Calculated properties

Sc3MgAu4 in R-3m by DFT (r2SCAN) => DOS at E$_F$ with SOC 0.51 per eV per atom
cubic SrO (100) on X$_1$-La$_2$SiO$_5$ (100) by r²SCAN+rVV10 with HSE06 band edges => valence band step from La$_2$SiO$_5$ to SrO 1.20 eV, conduction band step from La$_2$SiO$_5$ to SrO -0.266 eV
C$_{18}$H$_{17}$BrN$_2$O$_2$ in P2$_1$ by r²SCAN+rVV10 => hole effective mass along a 4.1 m₀, b-axis hole mass m$_h$,b 15 m₀
Y$_5$Ir$_4$In in P4/mmm by PET-OMAD-S (machine-learned potential) => bulk modulus B 100 GPa
ZrFeCo$_4$ in F-43m, -1.2% biaxial strain parallel to (001) by DFT-PBEsol => E$_{strained}$ − E$_{unstrained}$ 3.563 meV atom⁻¹, mean biaxial stress (tension positive) -3.727 GPa
ordered W$_{0.75}$Mo$_{0.25}$S$_2$ in P-6m2 by DFT (r2SCAN) => refractive index for light polarized perpendicular to the c axis 3.682, refractive index n$_c$ (E ∥ c) 2.349
Ba6SnNb4O18 in R-3m by DFT (r2SCAN) => bulk modulus B 127 GPa
Na2BeO2 in Ibam, compare: mixture by RPBE => RPBE equilibrium volume 11.10 Å^3/atom, RPBE formation energy -1.745 eV per atom; vs experiment: Na2BeO2 (P21): volume = 11.89 Å³/atom (diffraction)
BaCeAlS$_4$ in P2$_1$/m by r²SCAN+rVV10 shifted to the HSE06 gap => long-wavelength refractive index 2.15, high-frequency relative permittivity 4.61, real part of the complex refractive index at 589 nm 2.21, double refraction at long wavelengths 0.044, birefringence (λ = 589 nm) 0.041, Abbe value 24
Ba3V2O8 in R-3m, W on V's site by r²SCAN with HSE06 band edges (remark: further charges may be stable) => E$_{ZPL}$ (hole capture, initial charge 0) 4.32 eV, lattice relaxation energy for hole capture by the 0 charge state 0.96 eV, average phonon energy ⟨ħω⟩ for hole trapping at a defect of charge 0 81 meV, HR factor S, lower limit (h⁺ capture, charge state 0) 11.8, classical barrier ΔE$_b$ for non-radiative hole capture in the 0 charge state 2.96 eV, PL peak position for radiative hole capture by the 0 charge state 3.37 eV
2H-TaSe2 in P63/mmc, +0.8% uniaxial strain along [1-100] by rVV10 => average volume per atom 23.2 Å^3/atom; vs experiment: unstrained TaSe2 (P63/mmc): volume = 21.58 Å³/atom (diffraction)
SrAgP in P63/mmc by HSE06 + SOC => intrinsic conductivity per unit relaxation time (σ/τ) at T = 600 K 0.0012 ×10¹⁸ per Ω m s, intrinsic conductivity per unit relaxation time (σ/τ) at T = 900 K 0.049 ×10¹⁸ per Ω m s
CsTl5Bi2 in Immm by r²SCAN+rVV10 => formation energy per atom -0.12 eV per atom
TiB on β-Ga$_2$O$_3$ (010) by DFT (r2SCAN) => γ$_{int}$ -0.65 J m-2
LuZnGa$_5$ in P4/mmm by DFT-PBEsol => DOS near E$_F$ (about ±0.2 eV) 0.299 states/eV per atom
SbAsTe3 in C2/m by Boltzmann equation in r²SCAN+rVV10 => off-diagonal share of the lattice thermal conductivity at 300 K from r2SCAN Boltzmann transport 13.35 %, ratio of maximum to minimum directional lattice thermal conductivity at 300 K from the Boltzmann transport equation with the r2SCAN functional 3.61, r2SCAN BTE phonon thermal conductivity κ$_{ph}$ in the direction of poorest heat conduction at 300 K 0.49 W m⁻¹ K⁻¹, average phonon broadening relative to mode frequency at 300 K from the BTE with the r2SCAN functional 3.25 %, average κ$_L$ at 300 K (BTE, r2SCAN) 1.06 W m⁻¹ K⁻¹
orthorhombic Ta$_3$N$_5$ (001) covered by cubic CsBr (110) by r²SCAN+rVV10 => interface separation energy 0.549 J m-2, minimum distance across the interface d$_{min}$ 2.80 Å, interfacial dipole -1.21 eV
Y6PdBr10 in P-1, holes by r²SCAN + SOC (remark: The undoped crystal's own electrons and holes change the coefficient by 10 μV/K or more up to 10¹⁹ per cm³ at 600 K and up to 10²⁰ at 900 K, and the second set's often at heavier doping and lower temperature too. Those values, of which some even have their sign reversed, hang on the gap, and on giving electrons and holes the same relaxation time. r2SCAN usually makes a gap too narrow. HSE06 gives these bands a gap of 0.72 eV) => max. power factor/τ (T = 300 K) 7.2 ×10¹⁰ W/(m K² s), max. power factor/τ (T = 600 K) 11 ×10¹⁰ W/(m K² s), max. power factor/τ (T = 900 K) 10 ×10¹⁰ W/(m K² s)
Be2CdSe2Te in Cmc21 by DSH => calculated min. direct gap 3.078 eV
Ca3MgIn12 in P4/mmm by DFT (r2SCAN) => interband imaginary permittivity ε″ at 3 eV 5.3, interband imaginary permittivity ε″ at 5 eV 3.4
aluminum phosphate (AlPO$_4$) in P2$_1$, p-type conduction by r²SCAN + SOC => max. power factor/τ (T = 300 K) 13 ×10¹⁰ W/(m K² s), max. power factor/τ (T = 600 K) 24 ×10¹⁰ W/(m K² s), max. power factor/τ (T = 900 K) 28 ×10¹⁰ W/(m K² s)
BaMgS2 in Pmmn, at 300 K by r²SCAN+rVV10 => phonon frequency below which 50% of the heat is carried 46 cm-1, phonon frequency below which 90% of the heat is carried 235 cm-1
polar orthorhombic zirconia by r²SCAN+rVV10 => bulk modulus B 211 GPa; vs experiment: ZrO2 (ZrO2 type, 7-coordinated, P21/c): bulk modulus = 210 GPa
NiPdSb in P4/nmm by DFT (r2SCAN) => unscreened free-carrier plasma energy ħω_p 5.62 eV, minimum Drude plasma frequency over polarization directions 4.06 eV, position of the lowest plasmon resonance 15.36 eV, quasi-static Q$_{LSPR}$ (−ε$_1$/ε$_2$) at 633 nm 0.51, opaque-surface solar absorptance α$_{sol}$ 37 %, fraction of daylight transmitted by a 10-nm-thick film 40 %
C$_{17}$H$_{23}$NO$_4$ in P1 by r²SCAN+rVV10 => Pugh's ratio B/G 1.99, longitudinal wave velocity 4.20 km s⁻¹, transverse sound velocity 2.30 km s⁻¹, mean acoustic wave velocity 2.57 km s⁻¹, characteristic Debye temperature Θ 383 K, κ$_L$,min 1.2 W m⁻¹ K⁻¹
AgMg$_2$AlTe$_4$ in I-42m by r²SCAN+rVV10 => mean Bader charge on silver atoms 0.16 e, mean Bader charge on magnesium atoms 1.60 e, mean Bader charge on aluminum atoms 2.02 e, mean Bader charge on tellurium atoms -1.35 e
BeSe in P42/mnm by DFT (r2SCAN) => distance to the convex hull 62 meV atom⁻¹, energy of cohesion 4.04 eV per atom, ρ 4.06 g/cm^3; vs experiment: BeSe (F-43m): cohesive energy = 725 kJ/mol (heats of formation); BeSe (sphalerite, F-43m): density = 4.315 g/cm³
Ba$_6$SrZr(BO$_3$)$_6$ in R-3, electron self-trapping by DFT (r2SCAN) => E$_{trap}$ 1.08 eV, level depth from the CBM (E$_{CBM}$ − E) 2.34 eV, distortion energy E$_{dist}$ 1.26 eV
YAgSnPbS4 in P2/m by DFT-PBEsol (remark: doubtful: the cell and its end members may not have kept one structure) => mixing energy relative to YAgSn$_2$S$_4$ and YAgPb$_2$S$_4$ in the P2/m structure -6.158 meV atom⁻¹
BeK$_2$F$_4$ in I-42m by optB88-vdW => m$_e$* 0.64 m₀
Te$_4$O$_9$ in R-3 by HSE06+D3 => calculated min. direct gap 3.89 eV, ρ 6.08 g/cm^3, energy above the lowest-energy combination of other phases -7 meV atom⁻¹; vs experiment: density = 5.9 g/cm³ (single crystal)
AgLiHgSiS$_4$ in I-4 by hybrid DFT (HSE06) => lowest Γ-point phonon frequency excluding acoustic modes (imaginary reported as negative) 39.56 cm-1